TiNb<sub>11</sub> intermetallic (P2/m) | HSEsol | calculated band gap E<sub>g</sub>: 0.00 eV
C18H10Cl2O2S2 (P-1) | DFT-r2SCAN | calculated band gap E<sub>g</sub>: 1.46 eV [measured: optical gap = 2.08 eV (295 K, optical spectroscopy)]
magnesium beryllium oxide (Mg<sub>2</sub>BeO<sub>3</sub>) (Cc) | HSEsol+SOC | calculated band gap E<sub>g</sub>: 5.92 eV
Bi2MgPtO6 (P21/c) | GW (G0W0@r2SCAN) | calculated band gap E<sub>g</sub>: 2.81 eV
silver tantalum oxide (AgTaO<sub>3</sub>) (R3c), using the r²SCAN-relaxed structure | r2SCAN with its own U and V | calculated band gap E<sub>g</sub>: 2.82 eV
TlCu2OsCl8 (P-1) | DFT-HSE06 | calculated band gap E<sub>g</sub>: 0.65 eV
Si<sub>4</sub>C<sub>2</sub>ON<sub>2</sub> (Pnma) | DFT-r2SCAN | calculated band gap E<sub>g</sub>: 3.55 eV
Li2Pb2NpO6 (P-3) | r2SCAN+rVV10 | calculated band gap E<sub>g</sub>: 1.98 eV
yttrium zirconium scandium phosphide (Y<sub>2</sub>ZrScP<sub>2</sub>) (Immm), (001)-plane biaxial strain: -0.8% | DFT-HSE06 | calculated band gap E<sub>g</sub>: 0.00 eV
LiNpSn2Cl8 (P-1) | DFT-HSE06 | calculated band gap E<sub>g</sub>: 3.27 eV
PdBrCl<sub>3</sub> (P1) | DFT-HSE06 | calculated band gap E<sub>g</sub>: 1.50 eV
ScGe2SbSe5 (P3m1) | r2SCAN+rVV10 | calculated band gap E<sub>g</sub>: 0.70 eV